r2SCAN+rVV10 shifted to the HSE06 gap predicts that monoclinic C₁₄H₁₈Cl₃NO₂S in P2₁ has a refractive index in the long-wavelength limit of 1.70, a high-frequency dielectric constant ε∞ of 2.88, a refractive index at 589 nm of 1.72, a long-wavelength refractive-index anisotropy of 0.079, an optical anisotropy Δn (589 nm) of 0.086 and a Vd of 38.
r2SCAN+rVV10 shifted to the HSE06 gap gives rhombohedral Bi₂SnTe₄ in R3̄m a refractive index in the long-wavelength limit of 5.44, a high-frequency dielectric constant ε∞ of 29.6, a refractive index at 589 nm of 5.07, a long-wavelength refractive-index anisotropy of 0.259, an optical anisotropy Δn (589 nm) of 0.381 and a lowest photon energy with direct absorption coefficient α_dir ≥ 1 μm⁻¹ of 1.01 eV.
r2SCAN+U shifted to the HSE06 gap predicts that trigonal Ag₂MnF₆ in P3̄ has a refractive index in the long-wavelength limit of 1.93, a high-frequency dielectric constant ε∞ of 3.72, a refractive index at 589 nm of 2.07, a long-wavelength refractive-index anisotropy of 0.023, an optical anisotropy Δn (589 nm) of 0.036 and a Vd of 6.4.
r2SCAN+rVV10 shifted to the HSE06 gap gives P2Br4 in P-1 a refractive index in the long-wavelength limit of 2.08, a high-frequency dielectric constant ε∞ of 4.31, a refractive index at 589 nm of 2.16, a long-wavelength refractive-index anisotropy of 0.338, an optical anisotropy Δn (589 nm) of 0.379 and a Vd of 16.
r2SCAN+rVV10 shifted to the HSE06 gap gives rhombohedral TlCu₂AsCl₆ in R3̄ a refractive index in the long-wavelength limit of 2.18, a high-frequency dielectric constant ε∞ of 4.74, a refractive index at 589 nm of 2.34, a long-wavelength refractive-index anisotropy of 0.201, an optical anisotropy Δn (589 nm) of 0.275 and a Vd of 8.2.
r2SCAN+rVV10 shifted to the HSE06 gap gives orthorhombic EuAg₂SiSe₄ in I222 a refractive index in the long-wavelength limit of 2.74, a high-frequency dielectric constant ε∞ of 7.52, a refractive index at 589 nm of 2.92, a long-wavelength refractive-index anisotropy of 0.209, an optical anisotropy Δn (589 nm) of 0.337 and a lowest photon energy with direct absorption coefficient α_dir ≥ 1 μm⁻¹ of 1.54 eV.
r2SCAN+rVV10 shifted to the HSE06 gap predicts that monoclinic C₆H₁₈Cl₂N₂O₂Zn in P2₁ has a refractive index in the long-wavelength limit of 1.57, a high-frequency dielectric constant ε∞ of 2.45, a refractive index at 589 nm of 1.58, a long-wavelength refractive-index anisotropy of 0.028, an optical anisotropy Δn (589 nm) of 0.029 and a Vd of 61.
r2SCAN+rVV10 shifted to the HSE06 gap predicts that monoclinic C₁₄H₁₂N₂O₆Zn in C2/c has a refractive index in the long-wavelength limit of 1.89, a high-frequency dielectric constant ε∞ of 3.58, a refractive index at 589 nm of 2.00, a long-wavelength refractive-index anisotropy of 0.080, an optical anisotropy Δn (589 nm) of 0.164 and a Vd of 8.9.
r2SCAN+U shifted to the HSE06 gap predicts that trigonal GdCrIrO₆ in P3̄1c has a refractive index in the long-wavelength limit of 2.96, a high-frequency dielectric constant ε∞ of 8.78, a refractive index at 589 nm of 1.85, a long-wavelength refractive-index anisotropy of 0.163, an optical anisotropy Δn (589 nm) of 0.221 and a lowest photon energy with direct absorption coefficient α_dir ≥ 1 μm⁻¹ of 1.30 eV.
r2SCAN shifted to the HSE06 gap gives tetragonal Ca₂BeN₂ in I4/mmm a refractive index in the long-wavelength limit of 2.21, a high-frequency dielectric constant ε∞ of 4.90, a refractive index at 589 nm of 2.35, a long-wavelength refractive-index anisotropy of 0.229, an optical anisotropy Δn (589 nm) of 0.301 and a lowest photon energy with direct absorption coefficient α_dir ≥ 1 μm⁻¹ of 2.98 eV.
r2SCAN+U+rVV10 shifted to the HSE06 gap predicts that CdCl2-type manganese dichloride has a refractive index in the long-wavelength limit of 1.82, a high-frequency dielectric constant ε∞ of 3.30, a refractive index at 589 nm of 1.85, a long-wavelength refractive-index anisotropy of 0.046, an optical anisotropy Δn (589 nm) of 0.050 and a Vd of 41. In the lab, MnCl2 (R-3m) shows a refractive index of 1.708 (powder, at 589 nm, in the basal plane, grain immersion in white light).
r2SCAN shifted to the HSE06 gap gives monoclinic ErYO₂Te in P2₁/m a refractive index in the long-wavelength limit of 2.36, a high-frequency dielectric constant ε∞ of 5.58, a refractive index at 589 nm of 2.49, a long-wavelength refractive-index anisotropy of 0.133, an optical anisotropy Δn (589 nm) of 0.180 and a Vd of 14.